When HgCdTe2 (space group R3m) is calculated with r2SCAN+rVV10, the C11 is 65.4 GPa, the C12 is 34.1 GPa, the C13 is 29.8 GPa, the C33 is 68.3 GPa, the C44 is 11.6 GPa and the C14 is -5.6 GPa. When MoMnCsCl₆ (space group P312, No. 149) is calculated with r2SCAN+U+rVV10, the site-projected magnetic moment of Mn is 4.51 μB, the site-projected magnetic moment of Mo is 2.16 μB and the site-projected magnetic moment of Cl is 0.03 μB. We ran r2SCAN shifted to the HSE06 gap on CrAuGeSe₃ (space group Cmcm, No. 63) and found that its static refractive index n(0) is 3.96, its high-frequency relative permittivity is 15.7, its real part of the complex refractive index at 589 nm is 4.81, its Δn(λ → ∞) is 0.499, its double refraction for 589 nm light is 0.493 and its direct optical absorption onset E_onset at 1 μm⁻¹ is 1.17 eV. When a film of Ta₂Ni (211) (I4/mcm) on NbN (100) (Fm3̄m) is calculated with r2SCAN+rVV10, the work of separation W_sep is 3.51 J/m^2, the minimum distance across the interface d_min is 2.09 angstrom and the Φ(Ta₂Ni) − Φ(NbN) is 1.10 eV. When Fe₅CuO₈ (space group F4̄3m, No. 216) is calculated with PBEsol+U, the peak electromechanical coupling k² of the shear thickness mode is 0.2 %, the maximum effective transverse piezoelectric coefficient e_31,f is 0.16 C/m2 and the maximum energy harvesting figure of merit is 0.16 GPa. We ran HSE06 hybrid DFT on the (110) surface plane of GeSi₇ (space group P4̄3m, No. 215) (GeSi₃-terminated, with 4 Si beneath, from the bulk band edges) and found that its VBM depth below vacuum is 5.39 eV. When the (110) surface plane of SnTe₃ (space group P4/nmm, No. 129) (9.3 Å film) is calculated with MS-PBEl, the DOS within ~0.2 eV of E_F is 0.332 states/eV per atom. We ran r2SCAN meta-GGA on Ag₂Pd₅Ti (space group I4/mmm, No. 139) and found that its imaginary part of the interband dielectric function at 3 eV is 15 and its imaginary part of the interband dielectric function at 5 eV is 5.3. We ran PET-OMat-S (machine-learned potential) on WFeCoSi (space group F-43m) and found that its minimum optical phonon frequency ω_min at the Γ point (imaginary modes negative) is 164.8 cm-1. We ran an estimate of Ce³⁺'s light (PBEsol ΔSCF and a learned potential's force constants) on InLuSr₃O₆ (space group R3̄c, No. 167) and found that its estimated Ce³⁺ Stokes shift is 0.18 eV and its estimated spectral width of each of the two luminescence bands of trivalent cerium at 300 K is 184 meV. When NiMg₂O₃ (space group P3̄m1, No. 164) is calculated with r2SCAN+U, the mean Bader charge on magnesium atoms is 1.75 e, the mean Bader charge on nickel atoms is 1.28 e and the mean Bader charge on oxygen atoms is -1.59 e. When Pt2In2Ga (space group Immm) is calculated with r2SCAN meta-GGA, the shortest Pt–Ga bond length is 2.50 angstrom and the shortest Pt–In bond length is 2.88 angstrom.